Calculated properties

Formula	Symmetry	Case	Theory	Remark	Result	lab value
Mg3Fe2O5	P-1, triclinic	-	r2SCAN+U	-	largest magnetic moment from the spin density integrated over an atomic sphere 3.43 Bohr magnetons	-
Pd2SnSb	Pbcm	-	DFT-r2SCAN	-	atomic volume 20.3 A^3/atom	-
HfAu6In	C2/m, monoclinic	-	DFT-r2SCAN	-	interband part of Im ε(ω) at a photon energy of 0.5 eV 29; interband part of Im ε(ω) at a photon energy of 0.75 eV 43; interband part of Im ε(ω) at a photon energy of 1 eV 54; interband part of Im ε(ω) at a photon energy of 1.25 eV 53; interband part of Im ε(ω) at a photon energy of 1.5 eV 45; interband part of Im ε(ω) at a photon energy of 2 eV 26	-
LiSr4Si4N8F	P4nc, tetragonal	-	DFT-r2SCAN	signs depend on the cell's orientation	NLO coefficient d31 0.30 pm/V; NLO coefficient d33 -0.26 pm/V	-
Ti9SnO20	C2/m	electrons	r2SCAN with spin–orbit coupling	-	(PF/τ)_max (300 K) 25 ×10¹⁰ W/(m K² s); (PF/τ)_max (600 K) 38 ×10¹⁰ W/(m K² s); (PF/τ)_max (900 K) 41 ×10¹⁰ W/(m K² s)	-
Ba2CuIrO6	I4/m, tetragonal	-	DFT-r2SCAN	-	elastic tensor component C11 265 GPa; elastic tensor component C12 82.7 GPa; elastic tensor component C13 96.1 GPa; elastic tensor component C33 117 GPa; elastic tensor component C44 58.5 GPa; elastic tensor component C66 50.0 GPa	-
TlAlSe2	I4/mcm, tetragonal	-	r2SCAN and r2SCAN+rVV10	-	static εr 28.4	-
Ba4Ga2O7	P2_1/c, monoclinic	-	DFT-r2SCAN	-	atomic volume 17.5 A^3/atom	volume = 17.47 Å³/atom (diffraction)
Ba2AuN	R3m, rhombohedral	-	r2SCAN+rVV10	doubtful: it includes the strain energy of another functional's geometry	heat of formation -0.73 eV atom⁻¹	-
MgPd2Zn2	C2/m	-	DFT-r2SCAN	-	elastic tensor component C11 197 GPa; elastic tensor component C12 86.9 GPa; elastic tensor component C13 63.9 GPa; elastic tensor component C22 189 GPa; elastic tensor component C23 62.7 GPa; elastic tensor component C33 207 GPa	-
KBiS2	P-3m1	neutral Bi vacancy, 36-atom cell	DFT-PBEsol	doubtful: the moment doesn't fit the electron count, so bands are partly filled on this k-mesh	net magnetic moment of the simulation cell (spin only) 1.905 Bohr magnetons; maximum site-projected spin moment 0.068 Bohr magnetons	-
PrIr2B2	Fddd, orthorhombic	-	DFT-r2SCAN	-	centroid of the Pr-projected phonon DOS 102 cm^-1; centroid of the Ir-projected phonon DOS 145 cm^-1; centroid of the B-projected phonon DOS 512 cm^-1	-
TlRuH2F8	C2/m, monoclinic	-	r2SCAN+rVV10	-	total magnetic moment per atom 0.00 μB/atom	-
MgP4 (magnesium tetraphosphide)	P2_1/c, monoclinic	P-site S, site multiplicity 4, Wyckoff letter e, coordinates 0.25 0.21 0.75	r2SCAN with HSE06 band edges	-	trap level Et − Ev (1+/0) 1.03 eV; donor ionization energy (1+/0) 0.17 eV; acceptor ionization energy (0/1−) 1.17 eV; trap depth Ec − Et (0/1−) 0.03 eV	-
CuPS3	P4_2/mnm, tetragonal	+1.2% uniaxial strain parallel to [001]	DFT-r2SCAN	without LO-TO splitting	highest phonon wavenumber at q = 0 (without LO–TO splitting) 568 cm^-1	-
Ca3AgO4	Cmmm, orthorhombic	-	r2SCAN shifted to the HSE06 gap	-	long-wavelength limit of the optical refractive index n∞ 2.42; high-frequency dielectric constant 5.87; index of refraction n for 589 nm light 1.57; long-wavelength Δn 0.245; 589 nm birefringence 0.145; direct absorption onset at α = 1 μm⁻¹ 1.47 eV	-
La2Mn2O3Se2	I4/mmm, tetragonal	-	r2SCAN with the gap of HSE06, with independent particles	-	248 nm k value of the film 0.72; film RI at 248 nm 2.81	-
Na3Tl2AcO6	C2/m, monoclinic	-	DFT-r2SCAN	-	energy offset between the first and second valence bands 0.17 eV	-
Sr2Pd3O5	Cmmm, orthorhombic	pressure: 15 GPa	DFT-PBEsol	-	atomic volume 12.3 A^3/atom	-
MnPtSb	F-43m, cubic	(110) slab	DFT-r2SCAN	-	work function φ 4.60 eV	-
TiWS2Te2	P-6m2	+2% uniaxial strain along [11-20], other dimensions held	r2SCAN+rVV10	without LO-TO splitting	highest phonon wavenumber at q = 0 (without LO–TO splitting) 365 cm^-1	-
Mn3PtS8	R-3m, rhombohedral	calculated at 300 K	r2SCAN+rVV10	-	cubic anharmonicity of the forces at classical thermal amplitudes as a percentage of the harmonic term 17; four-phonon scattering as a percentage of all scattering of heat-carrying phonons 6; coherence contribution to lattice thermal conductivity in percent 1	-
ScMnCl5	C2/c, monoclinic	udud magnetic order	DFT-r2SCAN	-	maximum site-projected spin moment 4.272 Bohr magnetons; energy relative to the ferromagnetically initialized state -1.810 meV per Mn atom	-
Ni3Sn(PO4)4	Pm, monoclinic	-	r2SCAN+U	-	tin electric field gradient (Vzz) 7.76 ×10²¹ V/m²; tin electric field gradient (EFG) asymmetry parameter 0.72	-
CaSb3F15	P2_12_12_1, orthorhombic	-	DFT-r2SCAN	-	conduction-band effective mass 2.80 mₑ	-
amorphous Zn40Si33B27 oxide	-	-	r2SCAN with HSE06's shift	a learned potential made the glass	calculated Tauc gap 4.535 eV; real part of the refractive index at 633 nm 1.623	-
AgCd2InS4	Cm, monoclinic	-	r2SCAN+rVV10	without LO-TO splitting	highest phonon wavenumber at q = 0 (without LO–TO splitting) 329 cm^-1	-
L10 VPt	-	(001) plane strained biaxially by -2%	DFT-HSE06	-	atomic volume 13.4 A^3/atom	unstrained VPt (P4/mmm): volume = 14.08 Å³/atom (diffraction)
Cu2Ru3O8	C2/m, monoclinic	(100) slab, slab thickness = 4.7 Å	DFT-r2SCAN	doubtful	mean distance to the closest neighbouring atom 1.900 angstrom; film thickness (nucleus to nucleus) 3.134 angstrom; shortest interatomic distance d_min 1.848 angstrom	-
zircon-type hafnium silicate	-	H–H complex (H_i–H_i)	DFT-HSE06	-	metastable trap level Et − Ev (2+/1+) 5.97 eV; metastable trap depth Ec − Et (2+/1+) 1.27 eV; metastable trap level Et − Ev (1+/0) 1.73 eV; metastable donor ionization energy (1+/0) 5.51 eV; metastable acceptor ionization energy (0/1−) 7.19 eV; metastable trap depth Ec − Et (0/1−) 0.05 eV	-
Ag3Zn6Ga2	C2/m, monoclinic	-	DFT-r2SCAN	-	average Bader volume per Ag atom 17.2 Å³; average Bader volume per Zn atom 15.1 Å³; average Bader volume per Ga atom 18.8 Å³	-
HfZrO4	P-4m2	F on O's site, site 2g at 0 0.5 0.2, in the growth that favours it most	r2SCAN with HSE06 band edges	further charges may be stable	formation energy at the VBM for charge state +1 -4.59 eV	-